orthorhombic SrCu2O3 (space group Cmmm, No. 65) | PBEsol+DMFT at 600 K | proportion of states on the magnetic ions at the poorer edge of the DMFT band gap, defined as 0 if the gap is absent or set by a broad band 62 %
cubic Bi2Ti2O7 (space group Fd-3m, No. 227) | HSE06 | ε_inf 6.64 | refractive index n 2.58 | n_max − n_min 0.000 | optical reflectivity at photon energies below E_g 0.194 | optical polarizability 21.4 Å³ per formula unit
orthorhombic Hf2ScNb5C8 (space group Cmmm, No. 65), long dopant–dopant distance | PET-MAD-S 1.6 (machine-learned potential) | defect–defect interaction energy (negative if attractive) 0.138 eV
TaNbO5 (space group Pnma) | r2SCAN | magnitude of e²qQ/h at the Nb site 11.6 MHz | highest nuclear quadrupole resonance frequency of niobium 1.90 MHz
orthorhombic NH4FrF2 (space group Pnma, No. 62) | r2SCAN | electron effective mass along the a axis 0.43 m_0 | electron effective mass along c 0.45 m_0 | electron effective mass m_e* along the b direction 0.48 m_0
cubic TiW7 (space group Im-3m, No. 229) | r2SCAN | interband contribution to ε_2 at 0.5 eV 66 | interband contribution to ε_2 at 0.75 eV 36 | interband contribution to ε_2 at 1 eV 33 | interband contribution to ε_2 at 1.25 eV 33 | interband contribution to ε_2 at 1.5 eV 34 | interband contribution to ε_2 at 2 eV 25
trigonal Hf2TaC2Te (space group P-3m1, No. 164) | r2SCAN | total magnetic moment per atom 0.00 Bohr magnetons per atom
Ca4PCl5 (space group C2/m), -1% uniaxial strain along [100] | PBEsol | atomic volume 26.6 Å³ per atom
tetragonal Y2NiZn7 (space group P-4m2, No. 115) | r2SCAN | atomic volume 17.2 Å³ per atom
orthorhombic K4Nb2S11 (space group Pca21, No. 29) | BLYP | atomic volume 30.1 Å³ per atom [lab value: volume 25.87 Å³/atom (293 K, diffraction)]
Pt2Ni3Al5 (space group P2/m), (110) surface, 10.9 Å film | r2SCAN | surface energy per unit area 1.93 J/m²
trigonal TlAgCeBr6 (space group P-31c, No. 163) | r²SCAN+rVV10 | energy above the hull (EAH) 41 meV/atom | atomisation energy per atom 3.36 eV atom⁻¹ | crystallographic density D_x 4.96 g/cc | heat of formation with spin-orbit effects included -1.252 eV atom⁻¹
tetragonal Mg3TaIr4 (space group P4/mmm, No. 123) | r2SCAN | shear modulus G 105 GPa | E-modulus 267 GPa
orthorhombic Y2Ga3Al3 (space group Pmmm, No. 47) | r2SCAN | λ_ep 0.470 | electronic mean free path at room temperature 9.137 nm
tetragonal Mg3ZnIn12 (space group P4/mmm, No. 123) | r2SCAN | incompressibility 45 GPa
Y2O(CN2)2 (space group C2/c) | HSE06 | computed direct band gap 4.93 eV | computed band gap including spin-orbit coupling 4.74 eV
2D heterostructure Sb2Te2Se/antimonene | r²SCAN+rVV10 | E_bind 13.8 meV/Å^2 | interlayer distance 3.61 Å | interfacial dipole shift -0.00926 eV
Sc6Ni2Sb (space group Immm) | r2SCAN | net spin moment with SOC 0.78 μB per formula unit
orthorhombic Ra4Mo3O10 (space group Immm, No. 71) | r²SCAN+U | density of states at the Fermi level with spin-orbit coupling 0.22 per eV per atom
Sc4Au3Zn (space group P4/mmm) | BEEF-vdW (remark: without LO-TO splitting) | highest optical phonon frequency at Γ 227 1/cm
monoclinic SrLaBi2S6(011) surface (space group P21/c, No. 14), outermost layer S, subsurface S and Bi, from the bulk band edges | r²SCAN+rVV10 | surface ionization potential 5.09 eV
tetragonal Ti2HfNbC4 (space group P4mm, No. 99) | PET-MAD-S 1.6 (machine-learned potential) | frequency of the lowest Γ-point optical mode (negative values denote imaginary frequencies) 130.1 1/cm
Rh3Cu (space group P4/mmm) | r2SCAN | crystallographic density D_x 11.67 g/cc | mean nearest-neighbour distance 2.628 Å | unit cell dimension a 2.693 Å | unit-cell parameter c 7.303 Å | mean distance d_avg of the 12 nearest atoms from the Rh site 2.661 Å
CoPd4Pt4 (space group I4/mmm) | r2SCAN | total magnetic moment per atom 0.59 Bohr magnetons per atom